Simulation summary

Formula	Space group	Case	Functional	Atomic volume [Å³ per atom]	experiment
monoclinic strontium gallate (SrGa2O4)	P21	-	DFT-r2SCAN	14.5	SrGa2O4 (P21/c): volume 14.42 Å³/atom (diffraction)
monoclinic Zr2N2Te	C2/c	-	DFT-r2SCAN	19.1	-
orthorhombic BaIrIn2	Cmcm	pressure: 2 GPa	DFT-r2SCAN	25.3	BaIrIn2 (Cmcm) at ambient pressure: volume 25.71 Å³/atom (diffraction)
orthorhombic Sc5AsO4	Immm	-	DFT-HSE06	12.9	-
orthorhombic Zr6FeNi	Amm2	-	DFT-r2SCAN	20.1	-
rutile molybdenum dioxide	-	-	DFT-PBEsol	11.2	volume 11.02 Å³/atom (diffraction)
NaLaCu2F8	I422	-	DFT-r2SCAN	13.3	-
monoclinic C4H7I2NS2	Cc	-	PBEsol+D3	13.9	volume 15.58 Å³/atom (293 K, diffraction)
tetragonal Y2CrO6	I-42m	-	DFT-r2SCAN	13.5	-
L12 YPt3	Pm-3m	-	PET-MAD (a learned potential that was trained on r²SCAN), at its own relaxed structure and not DFT's	17.3	volume 16.93 Å³/atom (diffraction)
orthorhombic CaVO3	Pnma	-	PET-OMat-S (machine-learned potential)	11.3	-
monoclinic Fe5B2	C2/c	-	DFT-r2SCAN	9.8	-
triclinic MoCo3SiGe3	P1	-	PET-OMat-S (machine-learned potential)	13.2	-
triclinic Sc10B2Cl15	P-1	-	DFT-r2SCAN	21.3	-
Sc5RhPt4	P4/mmm	-	DFT-r2SCAN	17.5	-
rhombohedral magnesium nitride (Mg3N2)	R-3c	pressure: 16 GPa	DFT-r2SCAN	10.7	-
cubic SnGe5N8	F-43m	-	r²SCAN+SOC	10.5	-
Li2CdSiTe4	I-42m	-0.75% uniaxial strain along [001]	DFT-PBEsol	29.6	-
triclinic C6H8I4Hg2N2	P-1	-	HSE06+D3(BJ)	17.2	-
zircon-type europium arsenate	-	-	DFT-r2SCAN	13.8	volume 13.62 Å³/atom (295 K, diffraction)
tetragonal SrCaTe4	P4/nbm	-0.8% uniaxial deformation along [110]	PET-OMat-S (machine-learned potential)	33.4	-
Sn3Ge12Pb	P3m1	-0.5% uniaxial strain along [11-20]	optPBE-vdW	27.6	-
monoclinic SnPb6S3Te4	Cm	-	DFT-PBEsol	30.4	-
black dioptase (copper metasilicate)	-	-	r²SCAN+U+rVV10	15.5	volume 15.50 Å³/atom (diffraction)